Formula	Symmetry	Case	experiment	Functional	Remark	Result
BiScO4	I41md	-	-	r2SCANh	-	atomic volume 12.8 Å^3/atom
O6 Pb2 Sb1 Y1	C2/m	neutral yttrium on the antimony site, vs. pure elements, 40 atoms/cell	-	PBEsol	-	formation energy E_f -1.27 eV
La4 Ni1 Si3	Pmm2	-	-	r2SCAN	metallic, and in good metals electrons carry most of the heat	θD 225 K; minimum lattice thermal conductivity 0.51 W/m-K
S2 Sb2 Se1	R-3m	(0001) biaxial strain, ε = -0.75%	-	LDA	doubtful: it relaxed to a cell whose proportions differ from the given one's by over 8%; without LO-TO splitting	highest optical phonon frequency at Γ 283 cm⁻¹
KCu3S2	R-3m	-	KCu3S2 (C2/m): volume = 18.23 Å³/atom (diffraction)	r2SCAN+rVV10	-	atomic volume 23.7 Å^3/atom
Hf1 Nb3	Immm	-	-	r2SCAN	-	Hf 5d partial density of states at the Fermi level per eV per Hf atom 1.05; Nb 4d partial density of states at the Fermi level per eV per Nb atom 1.26
Co3 Ge2	P-6m2	-	-	r2SCAN	-	calculated density 8.34 g/cc
Ag7 Pd2 Sr3	R-3m	-	-	r2SCAN	-	shortest Pd–Ag bond length 2.78 angstrom; nearest-neighbour Ag–Ag distance 2.84 angstrom; shortest Sr–Pd bond length 3.28 angstrom; shortest Sr–Ag bond length 3.29 angstrom
monoclinic gadolinia	C2/m	T = 300 K	-	r2SCAN	-	median free path of the heat carriers 18 nm; median group velocity of heat-carrying phonons 2.7 km s⁻¹; median phonon lifetime (heat-carrying modes) 6.5 ps
Sc4NiRu2Sn	R-3m	-	-	r2SCAN	-	imaginary part of the interband dielectric function at 3 eV 15; imaginary part of the interband dielectric function at 5 eV 10
Ba3 Cd1 O6 Ru1	R-3c	-	-	r2SCAN	-	shear modulus 40.6 GPa; Young's modulus E 108 GPa; Poisson's ratio 0.33; calculated density 6.75 g/cc; bulk modulus B 104 GPa; AU 0.46
Sc2IrAl	F-43m	-	-	r2SCAN	-	calculated minimum direct band gap 1.05 eV